Simulation summary

r2SCAN+U predicts that Sr2FeTeO6 in P-1, No. 2 has a m_e* of 0.44 m0.

MACE-MPA-0 (machine-learned potential) gives Ta2HfGe3C6 in P3m1, No. 156 a volume per atom of 13 Å³ per atom.

HSE06+SOC gives ordered Hg0.5Cd0.5Te in Cm, No. 8 an intrinsic S at 300 K of -613 μV/K, an intrinsic S at 600 K of -294 μV/K and an intrinsic S at 900 K of -193 μV/K.

r²SCAN gives EuNiIn2 in Cmcm, No. 63 a europium 5d occupation number per atom of 1.8, a mean energy of the filled europium 5d states measured from the Fermi level of -2.77 eV, a europium 4f occupation number per atom of 6.8, a mean energy of the filled europium 4f states measured from the Fermi level of -0.31 eV, a nickel 3d occupation number per atom of 8.9 and a mean energy of the filled nickel 3d states measured from the Fermi level of -1.60 eV.

r²SCAN predicts that RhIrPt in P3m1, No. 156 has an EFG asymmetry (Rh) of 0.00.

GGA-PBEsol gives HfTa2 in P6/mmm a wavenumber of the lowest-lying optical phonon at the Brillouin zone centre (negative if imaginary) of -81.55 cm-1.

r2SCAN+rVV10 predicts that germanium diiodide in R-3m, No. 166 has a theoretical minimum direct band gap with spin-orbit coupling of 2.06 eV. In experiments on GeI2 (P-3m1), the band gap is 2.59 eV (optical measurement).

PET-MAD-S 1.6 (machine-learned potential) gives ordered Hg0.5Mg0.25Zn0.25Se in Ama2, No. 40 a volume per atom of 27 Å³ per atom.

HSE06+SOC predicts that valence-band holes in cadmium sulphide in R3m, No. 160 has a max. power factor/τ (T = 300 K) of 11 ×10¹⁰ W/(m K² s), a max. power factor/τ (T = 600 K) of 31 ×10¹⁰ W/(m K² s) and a max. power factor/τ (T = 900 K) of 53 ×10¹⁰ W/(m K² s).

r2SCAN+rVV10 with HSE06 band edges predicts that substitutional N on the Te site in W3Te2Se4 in P-6m2, No. 187 has a number of unpaired electrons in the 0 charge state of 1 and a number of unpaired electrons in the -1 charge state of 0.00.

r2SCAN+rVV10 gives P63/mmc Ti2AlN(0001) on Cmce KO(110), fit 2 (remark: this method failed a lab check: work of separation) an ideal work of separation (W_sep) of 1.11 J/m2.

r²SCAN predicts that Ca6GaSi2 in Immm has a mean Bader atomic volume of calcium of 18.0 Å3, a mean Bader atomic volume of gallium of 57.4 Å3 and a mean Bader atomic volume of silicon of 42.0 Å3.

r2SCAN+U and HSE06 predicts that double perovskite Sr2ErMoO6 has an ion-clamped dielectric constant of 4.48, an ε_ion of 22.2, an optical index n of 2.12, a birefringence Δn of 0.033, a R (below E_g) of 0.128 and an electronic polarizability volume of 17.6 Å³ per formula unit.

r²SCAN predicts that Sc2RuRh in Fm-3m, No. 225 has an elastic shear modulus of 67.5 GPa, a Young's modulus of elasticity of 176 GPa, a Poisson ratio (ν) of 0.31, a density ρ of 7.46 g cm⁻³, a bulk modulus of 153 GPa and an A^U of 0.29.

r²SCAN gives AgPt5 in C2/m, No. 12 a N(E) within ~0.2 eV of E_F of 1.160 states/eV per atom.

r²SCAN predicts that Ta3VS6 in P6322, No. 182 has a V–S nearest-neighbor distance of 2.43 Å and a Ta–S nearest-neighbor distance of 2.47 Å.

r²SCAN gives RhSbAs in P21/c, No. 14 a B/G of 1.61, a compressional wave velocity of 5.33 km/s, a transverse acoustic velocity of 3.11 km/s, an average acoustic velocity of 3.44 km/s, a Debye temperature θ_D of 380 K and an amorphous limit of the lattice thermal conductivity of 0.88 W/m-K.

HSE gives Sr2Cu2SbP in P-6m2 a theoretical direct band gap of 0.48 eV and a theoretical E_gap with SO coupling of 0.00 eV.

rVV10+SOC predicts that Ni5SbTe2 in I4/mmm, No. 139 has a N(E) within ~0.2 eV of E_F of 0.782 states/eV per atom.

r²SCAN predicts that Ti2NiB3 in Pmmm, No. 47 has an elastic shear modulus of 192 GPa and a Young's modulus of elasticity of 453 GPa.

r²SCAN gives LaMnN2 in Pmmn, No. 59 (at a temperature of 300 K) a percentage ratio of third-order to harmonic forces under classical thermal sampling of 14, a four-phonon share of heat-carrying phonon scattering in per cent of 4 and a coherence contribution to lattice thermal conductivity in percent of 3.

r2SCAN+SOC gives Sc2Mn3Fe in Cmcm an orbital magnetic moment of scandium with spins along the a axis of -0.002 μ_B and a m_L(Sc) with spins along the c direction of -0.003 μ_B.

r²SCAN gives Sc2PdSn in P21/m, No. 11 a R(450 nm) of 42 %, a R(550 nm) of 49 %, a R(633 nm) of 55 % and a R(650 nm) of 56 %.

SevenNet-0 (machine-learned potential) predicts that OsFeP4 in P2/m, No. 10 has a maximum phonon frequency at Γ (simulation cell) of 399.4 cm-1.